| crystal | space group | case | functional | volume [Å³ per atom] | measured |
|---|---|---|---|---|---|
| L10 PtCo | - | +2% [001] uniaxial strain | GGA-PBEsol | 13.1 | unstrained PtCo (P4/mmm): volume 13.34 Å³/atom (diffraction) |
| TaC | P63/mmc | - | GGA-PBEsol | 11.2 | TaC (Fm-3m): volume 11.04 Å³/atom (diffraction) |
| Ti3VIn2 | P4/mmm | at 10 GPa | r²SCAN+SOC | 16.4 | - |
| Cu2Au | Cmcm | - | r²SCAN | 13.6 | - |
| monoclinic MnCa$_{2}$N$_{2}$ | C2/m, no. 12 | - | r²SCAN | 15.6 | - |
| cubic VHO | F$\bar{4}$3m, no. 216 | - | r²SCAN | 8.2 | - |
| orthorhombic AlInB$_{2}$P$_{4}$ | Pmm2, no. 25 | pressurized to 10 GPa | HSE | 15.5 | - |
| trigonal Sn$_{2}$Ti$_{6}$C | P$\bar{3}$m1, no. 164 | - | r²SCAN | 16.5 | - |
| cubic GaPd$_{2}$Mg | Fm$\bar{3}$m, no. 225 | - | r²SCAN-L | 15.1 | - |
| tetragonal Pt$_{2}$Mo$_{2}$Ti$_{3}$Hf | I4mm, no. 107 | (110) in-plane biaxial strain of +2.4% | rev-vdW-DF2 | 16.5 | - |
| NbCoGa2 | P4/mmm | -1% uniaxial strain along [100] | GGA-PBEsol | 13.7 | - |
| Ta7Mo | C2/m | - | GGA-PBEsol | 17.3 | - |
| monoclinic NpLiO$_{4}$ | P2$_{1}$/c, no. 14 | - | r²SCAN | 13.1 | - |
| monoclinic MoTiAs$_{2}$ | P2$_{1}$/m, no. 11 | - | r²SCAN | 16.8 | - |
| orthorhombic ordered Hf$_{0.75}$Ti$_{0.25}$N | Cmmm, no. 65 | - | r²SCAN | 11.1 | - |
| tetragonal Y$_{4}$GeS$_{3}$ | I4/mmm, no. 139 | - | r²SCAN+rVV10 | 22.1 | - |
| BaHgSe2 | Pmc21 | - | PBE0 | 31.8 | volume 30.76 Å³/atom (153 K, diffraction) |
| A15 AlNb$_{3}$ | Pm$\bar{3}$n, no. 223 | - | r²SCAN+rVV10 | 17.3 | - |
| trigonal In$_{6}$P$_{3}$AsSb$_{2}$ | P3m1, no. 156 | -1% [1$\bar{1}$00] uniaxial strain | HISS | 28.3 | - |
| trigonal Sc$_{2}$O$_{2}$Se | P$\bar{3}$m1, no. 164 | -2% [0001] uniaxial strain | rVV10 | 14.7 | - |
| tetragonal Cd$_{2}$OSe | I$\bar{4}$2d, no. 122 | - | SevenNet-l3i5+D3(BJ) (machine-learned potential) | 21.7 | - |
| Sn4Ge2Se3Te3 | P2/m | at 2 GPa | PET-OMat-S (machine-learned potential) | 27.2 | - |
| monoclinic AsSeCl | C2/m, no. 12 | pressurized to 2 GPa | rVV10 | 23.9 | - |
| tetragonal W$_{9}$Ti$_{7}$In$_{8}$N$_{16}$ | P4/nmm, no. 129 | without spin polarization | r²SCAN | 13.9 | - |